Calculated properties

1. C12H12ClFN2O3 in P-1: r2SCAN+rVV10 cell volume per atom 9.8 Å³ per atom
2. Ti2TaCN2 in Imm2: r2SCAN cell volume per atom 10.1 Å³ per atom
3. LiOTl in Pmmn: r2SCAN+rVV10 cell volume per atom 16.3 Å³ per atom
4. AlGaO2Ti4 in P-6m2: r2SCAN cell volume per atom 12.8 Å³ per atom
5. CuIn36NaNi17Sn5 in P1: r2SCAN cell volume per atom 19.5 Å³ per atom
6. CO2 in P4_2/mnm, at 6 GPa: HSE06+D3 cell volume per atom 11.1 Å³ per atom [experiment: CO2 (Pa-3) at ambient pressure: volume 14.82 Å³/atom (150 K, diffraction)]
7. BaO3Zr in I4/mcm: WC cell volume per atom 14.6 Å³ per atom [experiment: BaO3Zr (Pm-3m): volume 14.73 Å³/atom (diffraction)]
8. Sr2Ni4Sn3Ge in P-4m2: r2SCAN cell volume per atom 19.9 Å³ per atom
9. P2S6Sn in R3: PBE0 cell volume per atom 26.1 Å³ per atom
10. AgHC2O2 in P2_1/c: r2SCAN+rVV10 cell volume per atom 10.7 Å³ per atom [experiment: volume 11.26 Å³/atom (293 K, diffraction)]
11. At6Cs2LiPu in Fm-3m: r2SCAN+rVV10 cell volume per atom 46.5 Å³ per atom
12. Al6Pd5Sr3 in Pmmn: r2SCAN cell volume per atom 20.8 Å³ per atom
13. Mg3Si2 in P4/mbm: PET-OMat-S (machine-learned potential) cell volume per atom 19.2 Å³ per atom
14. Cs2I4InNa in P2/m: PBEsol cell volume per atom 45.3 Å³ per atom
15. LaMnSiN in P4/nmm: LDA cell volume per atom 14.8 Å³ per atom
16. C16H16N6O8 in C2: r2SCAN+rVV10 cell volume per atom 9.4 Å³ per atom [experiment: volume 10.09 Å³/atom (295 K, diffraction)]
17. Ho10Mn13C18 in I-43m: r2SCAN cell volume per atom 12.6 Å³ per atom
18. NbPt2Ta7 in Amm2: PBEsol cell volume per atom 17.1 Å³ per atom
19. C4Ca2N4SSe3 in P1: PBEsol cell volume per atom 17.9 Å³ per atom
20. Pd6RhTa2 in C2/m: r2SCAN cell volume per atom 15.2 Å³ per atom
21. B4Mg in Pnma: r2SCAN cell volume per atom 8.9 Å³ per atom [experiment: volume 9.04 Å³/atom (diffraction)]
22. BiFS2Sr in P4/nmm: r2SCAN+rVV10 cell volume per atom 22.6 Å³ per atom [experiment: volume 22.98 Å³/atom (300 K, diffraction)]
23. Pd5Ga3 in Pbam: PBEsol cell volume per atom 14.3 Å³ per atom [experiment: volume 14.35 Å³/atom (diffraction)]
24. In2B5N4As3 in Cm: MACE-MPA-0 (machine-learned potential) cell volume per atom 14.1 Å³ per atom
25. GeLiZn in P-6m2: r2SCAN+rVV10 cell volume per atom 15.9 Å³ per atom [experiment: volume 16.49 Å³/atom (diffraction)]
26. As2La3Sb in Immm: HSE06 cell volume per atom 31.3 Å³ per atom
27. Au2Li2S4Ti in I-42m: PBEsol cell volume per atom 19.9 Å³ per atom
28. NY2 in I4_1/amd: OFR2 cell volume per atom 20.3 Å³ per atom
29. PaSn4S7 in Cm: r2SCAN+rVV10 cell volume per atom 25.8 Å³ per atom
30. Ge5SiSn2 in P3m1, +3% uniaxial strain along [0001]: PBEsol cell volume per atom 25.8 Å³ per atom
31. NaCoZrSe3 in P21/m: r2SCAN cell volume per atom 22.6 Å³ per atom
32. WSTe in R3m, at 4.5 GPa: rev-vdW-DF2 cell volume per atom 19.9 Å³ per atom